First-principles data

1. monoclinic BiCaCsO3 [#11]: r²SCAN+rVV10 energy spacing of the two uppermost valence bands 0.00 eV
2. monoclinic AlAu4Ag4 [#8], biaxial ε∥ = +1%, (001) plane: EAM (force field) mean atomic volume 16.9 Å³/atom
3. LaNi2Pt3 [P6/mmm]: r2SCAN elastic stiffness C11 268 GPa, elastic stiffness C13 117 GPa, elastic stiffness C33 309 GPa, elastic stiffness C44 77.2 GPa
4. orthorhombic V3Ag2SeS6 [#38]: r2SCAN number of 4d electrons per silver atom in filled states 9.8, centroid of the occupied Ag 4d PDOS (EF = 0) -3.87 eV, number of 3d electrons per vanadium atom in filled states 3.9, centroid of the occupied V 3d PDOS (EF = 0) -2.47 eV, number of 4p electrons per selenium atom in filled states 4.4, centroid of the occupied Se 4p PDOS (EF = 0) -2.86 eV
5. tetragonal Cu3AgNi2 [#123]: vdW-DF3-opt1 mean atomic volume 11.9 Å³/atom
6. NaGaO2 [Pna21], holes: HSE06 + SOC largest ratio of power factor to scattering time at 300 K 12 ×10¹⁰ W/(m K² s), largest ratio of power factor to scattering time at 600 K 18 ×10¹⁰ W/(m K² s), largest ratio of power factor to scattering time at 900 K 17 ×10¹⁰ W/(m K² s)
7. monoclinic CrAs2 [#12], +3% [001] uniaxial strain: PBEsol lowest zone-centre optic mode frequency (negative when imaginary) 129.0 cm-1
8. Ti3Co2Ni3 [P-62m]: PBEsol lowest zone-centre optic mode frequency (negative when imaginary) 125.7 cm-1
9. K5PdAuO2 [P4/mmm]: r²SCAN+rVV10 distance to the convex hull 95 meV per atom, cohesive energy of the solid 2.87 eV/atom, ρ 3.54 g cm⁻³, energy of formation including the spin-orbit interaction -0.788 eV/atom
10. Pd7In5 [C2/m]: r2SCAN ρ 10.75 g cm⁻³, decomposition energy ΔEd (compound minus competing phases) 32 meV per atom, cohesive energy of the solid 3.95 eV/atom, DOS at EF 0.37 per eV per atom
11. anti-K2NiF4-type K4OBr2, (100)-oriented surface, film thickness 12.8 Å: r²SCAN+D4 VBM depth below vacuum 2.52 eV
12. tetragonal Al3AgLa [#107]: r2SCAN E_f -0.47 eV/atom
13. rhombohedral La4Sr3O9 [#155]: MACE-MPA-0 (machine-learned potential) lowest zone-centre optic mode frequency (negative when imaginary) -55.63 cm-1
14. tetragonal IrNbTa2 [#131], neutral niobium-on-iridium antisite defect, 32-atom supercell, referenced to the pure elements: OFR2 (remark: doubtful: it includes the strain energy of another functional's geometry) ΔEf 1.98 eV
15. tetragonal Zn3Au12Ag [#123]: r2SCAN electronic DOS at the Fermi energy 0.30 per eV per atom
16. trigonal Mn2CaP2 [#164], at a temperature of 300 K: r2SCAN median mean free path of heat carriers 68 nm, median velocity of the phonons responsible for heat conduction 3.2 km/s, median lifetime of heat-carrying phonons 20 ps
17. cinnabar-phase CdTe, +1% [1-100] uniaxial strain: PET-MAD-S 1.6+D3(BJ) (machine-learned potential) (remark: without LO-TO splitting) highest-frequency Γ mode without LO–TO splitting 166 cm-1 [measured: unstrained CdTe (F-43m): highest zone-centre phonon 141 cm⁻¹ (Raman scattering)]
18. HfTiCo2B6 [Amm2], 1 + 1 superlattice: vdW-DF2 E_f -0.54 eV/atom
19. monoclinic Bi4PbS7 [#8]: r²SCAN+rVV10 shifted to the HSE06 gap long-wavelength limit of the optical refractive index n∞ 3.51, high-frequency dielectric constant 12.3, n(589 nm) 4.49, long-wavelength birefringence 0.390, birefringence at 589 nm 0.942, optical absorption edge at 1 μm⁻¹ (direct transitions only) 1.84 eV
20. tetragonal ZnAg2 [#139], (101)-oriented surface, Ag-terminated, with Zn beneath: r2SCAN electron work function 4.19 eV
21. Au4Zn5 [I4/mmm]: r2SCAN number of 5d electrons per gold atom in filled states 9.8, centroid of the occupied Au 5d PDOS (EF = 0) -5.11 eV, number of 3d electrons per zinc atom in filled states 10, centroid of the occupied Zn 3d PDOS (EF = 0) -7.97 eV
22. Mg2ScHf3N6 [C2/m]: r2SCAN unscreened Drude plasma energy 4.05 eV, lowest principal unscreened plasma frequency 3.66 eV, first (lowest) plasmon energy 1.56 eV, interband absorption edge 3.03 eV, transparency window width above the plasmon energy 1.47 eV, total solar absorptance of an opaque surface 61 %
23. Ra2CdMoO6 [Fm-3m]: r2SCAN E_f -2.47 eV/atom
24. monoclinic Nb2Te2S [#11]: r²SCAN+rVV10 area-averaged γ of the equilibrium crystal shape (ECS) 0.33 J/m2, largest {hkl} Wulff area fraction 68 %, Wulff shape flatness 4.75, elongation of the equilibrium morphology 1, Wulff crystal sphericity 0.63, formation energy at a particle size of 5 nm -0.627 eV/atom
25. monoclinic Ba2Cs2STe2 [#12], constrained to the Cs2Pb2STe2 lattice: AK13 (remark: doubtful) effective mass of electrons 2.66 m0
26. orthorhombic Ni4CaGe [#65]: r2SCAN number of 3d electrons per nickel atom in filled states 8.9, centroid of the occupied Ni 3d PDOS (EF = 0) -1.82 eV, number of 4s electrons per germanium atom in filled states 1.5, centroid of the occupied Ge 4s PDOS (EF = 0) -9.72 eV, number of 4p electrons per germanium atom in filled states 3.3, centroid of the occupied Ge 4p PDOS (EF = 0) -4.19 eV
27. Sr3SnOS4 [Pca21], no spin: r2SCAN ρ 3.95 g cm⁻³, cohesive energy of the solid 4.58 eV/atom
28. tetragonal Tl3Fe [#136]: HSE06 total magnetic moment per atom 0.74 μB per atom
29. monoclinic HgIBr3 [#12]: r²SCAN+rVV10 number of 5d electrons per mercury atom in filled states 9.9, centroid of the occupied Hg 5d PDOS (EF = 0) -6.78 eV, number of 5p electrons per iodine atom in filled states 4.8, centroid of the occupied I 5p PDOS (EF = 0) -2.14 eV, number of 4p electrons per bromine atom in filled states 5.4, centroid of the occupied Br 4p PDOS (EF = 0) -2.65 eV
30. SrMgSi [Pnma]: r2SCAN B0 46 GPa
31. SmVO4 [I41/a]: r2SCAN density of electronic states g(E) within roughly 0.4 eV on either side of the Fermi level 0.481 states/eV per atom, spin polarization near EF 99.99 %, maximum local spin moment 4.960 Bohr magnetons
32. cubic Zn8Se7S [#216]: r2SCAN elastic stiffness C11 92.0 GPa, elastic stiffness C12 54.1 GPa, elastic stiffness C44 42.3 GPa